We ran r2SCAN on Zr3ZnN (space group Cmcm) and found that its reflectance (λ = 450 nm) is 45 %, its reflectance (λ = 550 nm) is 52 %, its reflectance (λ = 633 nm) is 55 % and its reflectance (λ = 650 nm) is 55 %.
When tetragonal IrCu (space group P4/nmm) is calculated with r2SCAN, the nearest-neighbour Cu–Cu distance is 2.49 angstrom and the nearest-neighbour Ir–Ir distance is 2.64 angstrom.
When Ti4Co3 (space group R-3) is calculated with PBEsol, the density of electronic states g(E) within roughly 0.4 eV on either side of the Fermi level is 1.168 states/eV per atom, the spin polarization ratio near the Fermi energy is 7.14 % and the largest on-site spin moment is 0.474 Bohr magnetons.
When orthorhombic Al$_2$SnSe$_4$ (space group Cccm) is calculated with r2SCAN+rVV10, the enthalpy of formation is -0.83 eV per atom.
We ran PET-OMat-S (machine-learned potential) on trigonal In$_2$Ga$_4$P$_3$As$_3$ (space group P3m1) and found that its bulk modulus is 61 GPa.
When Ca2Bi10O17 (space group P1) is calculated with r2SCAN, the refractive index for light polarized at θ = 15° from z and φ = 151° from x is 2.204, the refractive index for light polarized at θ = 75° from z and φ = −19° from x is 2.353 and the refractive index for light polarized at θ = 87° from z and φ = −109° from x is 2.409.
We ran r2SCAN on zabuyelite (Li2CO3) (space group C2/c) and found that its ω$_{LO}$,max is 1624 1/cm.
We ran r2SCAN on BaZn5 (space group Cmcm) and found that its Ba 5d contribution to N(E$_F$) in states per eV per Ba atom is 0.79 and its Zn 3d contribution to N(E$_F$) in states per eV per Zn atom is 0.006.
When orthorhombic Pr$_2$ThS$_5$ (space group Pnma) is calculated with r2SCAN, the shear modulus is 40.0 GPa, the Young's modulus is 102 GPa, the Poisson coefficient is 0.27, the density ρ is 5.83 g/cc, the inverse volume compressibility is 74.2 GPa and the Ranganathan–Ostoja-Starzewski anisotropy index is 0.10.
When monoclinic Sr$_6$Bi$_2$NSe (space group P2$_1$/c) is calculated with r2SCAN+rVV10, the atomic volume is 33.1 Å³ per atom.
We ran r2SCAN on a Cl–Ta defect pair (Cl$_{S}$–Ta$_{W}$) in 2H-tungsten disulphide and found that its binding energy E$_b$ ((Cl$_{S}$–Ta$_{W}$) (q = 0) from Cl$_{S}$ (q = +1) + Ta$_{W}$ (q = -1), > 0 is attractive) is 0.74 eV.
When rhombohedral boron monophosphide (BP) (space group R$\bar{3}$m) is calculated with r2SCAN, the atomic volume is 11.7 Å³ per atom. Measurements on BP (F-43m) find a volume of 11.77 Å³/atom (diffraction).
We ran r2SCAN on tetragonal Pd$_5$Cu$_2$Bi (space group I4/mmm) and found that its density of states at the Fermi level with spin-orbit coupling is 0.55 per eV per atom.
We ran r2SCAN on hexagonal SrIr$_2$Zn$_3$ (space group P6/mmm) and found that its Drude plasma frequency is 4.29 eV, its rms band velocity at the Fermi level is 5.64 ×10⁵ m/s, its ρ·λ is 17.2 ×10⁻¹⁶ Ω m², its smallest intraband plasma frequency is 2.50 eV, its largest principal plasma frequency is 6.54 eV and its ρλ product along the best axis is 8.73 ×10⁻¹⁶ Ω m².
When rhombohedral Mg$_8$Sc$_{15}$TiO$_{32}$ (space group R$\bar{3}$m) is calculated with PBE0, the enthalpy of formation is -3.42 eV per atom.
When CoS (space group P63/mmc) (on the lattice of TaS) is calculated with PBEsol, the lowest zone-center optical phonon frequency (negative if imaginary) is -193.3 1/cm.
When LaZn4Si3 (space group P4/mmm) is calculated with PET-OMat-S (machine-learned potential), the lowest zone-center optical phonon frequency (negative if imaginary) is 57.83 1/cm.
We ran r2SCAN with spin–orbit coupling on monoclinic C$_6$H$_4$N$_{10}$S$_2$Zn (space group C2/c) (remark: The undoped crystal's own electrons and holes change the coefficient by 10 μV/K or more up to 10¹⁸ per cm³ at 900 K, and the second set's often at heavier doping and lower temperature too. Those values hang on the gap, and on giving electrons and holes the same relaxation time. r2SCAN usually makes a gap too narrow. HSE06 gives these bands a gap of 2.39 eV; The holes are so heavy that they may hop rather than move in bands, which the calculation assumes) and found that its intrinsic electrical conductivity in the most conductive direction divided by the relaxation time at 900 K is 0.00078 ×10¹⁸ per Ω m s and its undoped σ/τ along the second-best conducting axis at 900 K is 0.00045 ×10¹⁸ per Ω m s.
When orthorhombic LiNiN (space group Pmc2$_1$) is calculated with HSE06, the max abs(m) in Ni atomic spheres is 1.22 Bohr magnetons.
When rhombohedral Ag$_3$Ga$_2$Al$_6$ (space group R$\bar{3}$m) is calculated with r2SCAN, the reflectance (λ = 450 nm) is 86 %, the reflectance (λ = 550 nm) is 86 %, the reflectance (λ = 633 nm) is 86 % and the reflectance (λ = 650 nm) is 86 %.
We ran HSE06 on monoclinic Rb$_2$HgZn$_2$Se$_4$ (space group C2/m) and found that its calculated E$_g$ is 1.54 eV.
When Gd5Sn3O (space group P63/mcm) is calculated with r2SCAN, the enthalpy of formation is -1.35 eV per atom.
When orthorhombic CHN is calculated with PET-MAD-S 1.6+D3(BJ) (machine-learned potential), the enthalpy of formation is 0.31 eV per atom.
When cubic Er$_4$Os$_7$Ge$_6$ (space group Im$\bar{3}$m) is calculated with r2SCAN, the Fermi-level density of states is 0.88 per eV per atom.